DFT results

Calculations on LaPoI (Pmmn, no. 59) with HSE06 hybrid DFT yield a computed band gap of 2.2 eV. Calculations on C18H24N6NiS4 (C2, no. 5) with HSE06 hybrid DFT yield a computed band gap of 2.8 eV. With revTPSS, we obtain for GePbMg2O4 (Pmm2, no. 25) a computed band gap of 0.0 eV. Calculations on weberite Na2NiFeF7 with HSE06 hybrid DFT yield a computed band gap of 3.7 eV. With r2SCAN+rVV10, we obtain for Ag2HgIBr3 (Cm, no. 8) a computed band gap of 1.1 eV. With r2SCAN meta-GGA, we obtain for Y3Mg3CuAgZn (P-6, no. 174) a computed band gap of 0.0 eV. Calculations on Rb2AgCl7 (C2/m, no. 12) with HSE06 hybrid DFT yield a computed band gap of 1.6 eV. With DFT (PBEsol), we obtain for Pb3BeN2O (P4/mmm, no. 123) a computed band gap of 0.0 eV. In experiments on MgCu2SiS4 (Pmn21), the band gap is 3.2 eV (powder, UV/Vis/NIR diffuse reflectance). Calculations on wurtz-stannite MgCu2SiS4 with r2SCAN0 yield a computed band gap of 4.1 eV. In the lab, unstrained ZnAs2 (P21/c) shows a band gap of 0.92 eV. With HSEsol+SOC, we obtain for ZnAs2 (Pna2_1, no. 33) (cell parameters taken from ZnP2) a computed band gap of 1.5 eV. With HSE06 hybrid DFT, we obtain for Ba6Bi3O (Cmc2_1, no. 36) a computed band gap of 0.0 eV. Calculations on Ta3W2Mo (P3m1, no. 156) with HSE06 hybrid DFT yield a computed band gap of 0.0 eV. With HSE06 hybrid DFT, we obtain for BeAs2O6 (C2, no. 5) a computed band gap of 5.3 eV. Calculations on LaAgCd10 (I4_1/amd, no. 141) with r2SCAN meta-GGA yield a computed band gap of 0.0 eV. With r2SCAN meta-GGA, we obtain for La2FeNi9 (Immm, no. 71) a computed band gap of 0.0 eV. Calculations on La2Pd5Au12 (R-3m, no. 166) with r2SCAN meta-GGA yield a computed band gap of 0.0 eV. With HSE06+D3, we obtain for B2S2O9 (C2, no. 5) (+1% isotropic strain within the (001) plane) a computed band gap of 9.2 eV. With DD-r2SCANH with spin-orbit coupling, we obtain for Cs3SnTe3 (C2/c) a computed band gap of 2.5 eV. Calculations on NaSrTlSn (F-43m, no. 216) with HSE06 hybrid DFT yield a computed band gap of 0.4 eV. With HSE06 hybrid DFT, we obtain for C16H12O5Zn (P2/c) a computed band gap of 2.7 eV. Calculations on Bi2Cu2O2TeS (P4mm, no. 99) with GW (G0W0@HSE06) yield a computed band gap of 0.7 eV. Calculations on a configurationally random alloy of (Al0.9375Co0.0625)2O3 (R-3c, no. 167) with HSE06 hybrid DFT yield a computed band gap of 4.8 eV. Calculations on Rb5O2Br (Cmcm, no. 63) with r2SCAN+rVV10 yield a computed band gap of 0.8 eV. Measurements on Sr2GeSe4 (Ama2) find a band gap of 2.0 eV (optical). With HSE06 hybrid DFT, we obtain for Sr2GeSe4 (P2_1/m, no. 11) a computed band gap of 2.2 eV. With r2SCAN meta-GGA, we obtain for Pt2NiPdGe2 (P-4m2, no. 115) a computed band gap of 0.0 eV. With HSE06 hybrid DFT, we obtain for Bi2Sb2C3H6Te5Cl2 (P1, no. 1) a computed band gap of 0.9 eV. With HSE06 hybrid DFT, we obtain for C11H11ClFeSi (Cc, no. 9) a computed band gap of 5.0 eV. As measured, bulk Ca3N2 (α, anti-bixbyite, Ia-3) has a band gap of 1.55 eV. Calculations on the (100) surface of Ca3N2 (C2/m) (12.1 Å film) with HSE06 hybrid DFT yield a computed band gap of 1.2 eV. With r2SCAN meta-GGA, we obtain for Ga6Al (P4/mmm, no. 123) a computed band gap of 0.0 eV. Calculations on PbGe3O8 (C2/m, no. 12) (under uniaxial strain of +0.8% in the [010] direction) with HSE06@PBE yield a computed band gap of 2.0 eV. Calculations on YGe2TaO8 (I-4m2, no. 119) with DD-r2SCANH+SOC yield a computed band gap of 6.3 eV. Calculations on Hf5N4 (I4/m, no. 87) with HSE06 hybrid DFT yield a computed band gap of 0.0 eV.